Simulation summary

Q: What does SCAN give for PbHgZn2Se4 (space group P3m1) (remark: doubtful: the cell isn't fully relaxed)?
A: The atomic volume is 27.6 Å³ per atom.

Task: estimate the r2SCAN+rVV10 result for ThHSI (space group R3m).
Answer: atomic volume 25.1 Å³ per atom

Task: estimate the r²SCAN result for monoclinic Ba2Sr3Ag4 (space group P21/c).
Answer: atomic volume 35.5 Å³ per atom

Task: estimate the r2SCAN+SOC result for Mg3SnS4 (space group P4/mmm).
Answer: atomic volume 19.7 Å³ per atom

Q: What does HISS give for Cu3O (space group P-31m) (at 3 GPa)?
A: The atomic volume is 10.7 Å³ per atom.

Task: estimate the r²SCAN result for Y3Rh2PtSn3 (space group P-62m).
Answer: atomic volume 21.2 Å³ per atom

Task: estimate the r²SCAN result for tetragonal Zn2SnS4 (space group I-42m).
Answer: atomic volume 22.5 Å³ per atom

Q: What does r2SCAN+D3(BJ) give for gamma-indium(II) selenide (-1.6% uniaxial strain along [11-20])?
A: The atomic volume is 29.4 Å³ per atom.

Q: What does r²SCAN give for cubic Er2RuIr (space group Fm-3m)?
A: The atomic volume is 18.9 Å³ per atom.

Q: What does HSE12s give for monoclinic Y5HfN6 (space group C2/m) (at 5 GPa)?
A: The atomic volume is 13.5 Å³ per atom.

Task: estimate the r²SCAN result for orthorhombic Y3Ag4Si4 (space group Immm).
Answer: atomic volume 19.2 Å³ per atom

Task: estimate the r2SCAN+rVV10 result for monoclinic Si3O6Se (space group Cm).
Answer: atomic volume 19.6 Å³ per atom

Q: What does vdW-DF-cx give for Li5TaO5 (space group C2/m)?
A: The atomic volume is 9.9 Å³ per atom.

Task: estimate the r2SCAN+rVV10 result for orthorhombic Cs3Bi7 (space group P212121).
Answer: atomic volume 44.7 Å³ per atom

Q: What does r²SCAN give for monoclinic EuMgSi2O6 (space group C2/c)?
A: The atomic volume is 11.5 Å³ per atom.

Task: estimate the r²SCAN result for cubic V3Re4Mn (space group Im-3m).
Answer: atomic volume 13.7 Å³ per atom

Task: estimate the r2SCAN+rVV10 result for monoclinic K4Sr2TiAs4 (space group Cc).
Answer: atomic volume 31.6 Å³ per atom

Task: estimate the r2SCAN+rVV10 result for TcO3F (space group P21/c).
Answer: atomic volume 13.0 Å³ per atom
Experiment gives it a volume of 13.40 Å³/atom (158 K, diffraction).

Q: What does r2SCAN+rVV10 give for La6GeSe4 (space group Cmcm)?
A: The atomic volume is 29.6 Å³ per atom.

Task: estimate the r²SCAN result for orthorhombic Tm2NbCo2 (space group Immm).
Answer: atomic volume 18.5 Å³ per atom

Task: estimate the HSE result for Sr2AgMg (space group Amm2).
Answer: atomic volume 36.3 Å³ per atom

Q: What does MACE-MPA-0 (machine-learned potential) give for orthorhombic Sr2CuSi (space group Amm2)?
A: The atomic volume is 28.8 Å³ per atom.

Task: estimate the SevenNet-l3i5 (machine-learned potential) result for rhombohedral Zr2Fe3Ni (space group R-3m) (remark: not the ground state).
Answer: atomic volume 14.4 Å³ per atom

Task: estimate the PET-OMat-S (machine-learned potential) result for trigonal Ba2SrAl2SnO9 (space group P-3m1) (+2.25% biaxial strain in the (0001) plane).
Answer: atomic volume 13.2 Å³ per atom